tetragonal Ru₂In₂Ga [P4/mbm] / r²SCAN / nearest neighbours (Ru–Ga): 2.49 Å / nearest neighbours (Ru–In): 2.72 Å
monoclinic CoCr₂Se₄ [C2/m] / r²SCAN / mean on site force constant (Co): 62 N/m / mean on site force constant (Cr): 156 N/m / mean on site force constant (Se): 132 N/m
Pd5GaAs [P4/mmm] / r²SCAN / resistivity times mean free path along worst axis: 41.5 ×10⁻¹⁶ Ω m²
BaMgS2 [Fdd2] / r²SCANh / magnetic moment: 0.0 μB per atom
monoclinic Sr₂Rh₃O₈ [C2/m] / r²SCAN / electron density of states mass: 7.5 m_e / effective density of conduction states at 300 K: 5.1e+20 per cm³ / distance to the next conduction band of its spin: 0.05 eV / hole mass: 3.9 m_e / hole density of states mass: 5.5 m_e / effective density of valence states at 300 K: 3.3e+20 per cm³
TaMo3O8 [R-3] / r²SCAN / formation energy: -2.2 eV per atom
hexagonal LaAgSb [P6₃/mmc] / GGA-PBEsol / lowest optical phonon at the zone centre (negative if imaginary): 39.09 cm⁻¹ / resistivity from phonons at 300 K (in the basal plane): 120.6 μΩ cm / resistivity from phonons at 300 K (along c): 64.17 μΩ cm / electron-phonon coupling constant λ: 0.630 / electrons' mean free path at 300 K: 2.300 nm
tetragonal hafnium titanate (HfTiO₄) [I4₁md] / r²SCAN+D3(BJ)-ATM (remark: without LO-TO splitting) / highest zone-center phonon: 819 cm⁻¹
monoclinic Gd₂MoO₆ / r²SCAN (on a learned potential's structures, which DFT didn't relax again where its forces were small, with any size correction from that potential's own relaxations) / migration barrier for interstitial Cu along the easiest path: 0.987 eV
Sr2Ag(AsO4)2 [C2/m], (010) surface, ending in half a plane of O over Sr2AgAs2O4 / r²SCAN / empty surface states below conduction bottom: 0.30 eV / tensile surface stress averaged over directions: 0.8 N/m
MoO3 [Pna21] / r²SCAN / energy above hull: 0.0 meV/atom / cohesive energy: 5.61 eV/atom / density: 4.41 g/cm³; vs experiment: MoO3 (orthorhombic, Pnma): cohesive energy 2136 kJ/mol (atomization energy at 0 K), density 4.6 g/cm³
Sc6O [P-31m], (10-10) surface, ending in 2 Sc over Sc2O / r²SCAN / tensile surface stress averaged over directions: 1.7 N/m
Hg3AsS4Br [P63mc] / r²SCAN / largest Pockels coefficient: 4.41 pm/V / largest n3r: 52.4 pm/V / largest n3r over the permittivity along the field: 5.03 pm/V
monoclinic Na₂Cr₂SnSe₆ [C2/m] / r²SCAN / electron effective mass: 1.30 electron masses
InSe (0001) (P6₃/mmc) with a tetragonal LaOCl (001) overlayer / r²SCAN+rVV10 with HSE06 band edges / valence offset (film less substrate): -2.27 eV / conduction offset (film less substrate): 2.21 eV
tetragonal MgZnO₂ [P4/mmm], +1% uniaxial deformation along [110], cell otherwise fixed / GW (G0W0@r²SCAN) / calculated smallest direct gap: 4.910 eV; vs experiment: MgZnO2 (alloy, P63mc): band gap 4.5 eV (film)
monoclinic HfTeO₅ [C2/c], at T = 300 K / r²SCAN / median speed (heat carriers along the worst direction): 2.3 km/s / median lifetime (heat carriers along the worst direction): 9.3 ps
LiN3 [R-3m], +2.25% shear strain between [0001] and [1-100] / GGA-PBEsol / static dielectric constant: 9
monoclinic Cs₂TlAcCl₆ [P2₁/c] / r²SCAN+rVV10 / formation energy: -2.3 eV per atom
W3MoO12 [I4mm], -2% biaxial strain in the (110) plane / HSE06 / strain normal to the (110) plane: 1.615 %
ω-zirconium(101̄0) surface [P6/mmm], top layer half a plane of Zr, then Zr / r²SCAN / outer atoms move out from slab middle (Zr): -0.38 Å
monoclinic BaSrSn₂Se₄ [P2/m] / HSE06 / calculated widest gap near the Fermi level: 1.577 eV / calculated gap between filled and empty levels: 1.577 eV
orthorhombic LaNi₄Pd [Cmmm] / r²SCAN / log moment slope with log volume: 1.84 / hydrostatic bulk modulus: 142 GPa
diamond-cubic germanium, interstitial hydrogen diffusion, q=-1 / RPA+ on r²SCAN's orbitals / migration barrier (in all three dimensions): 0.62 eV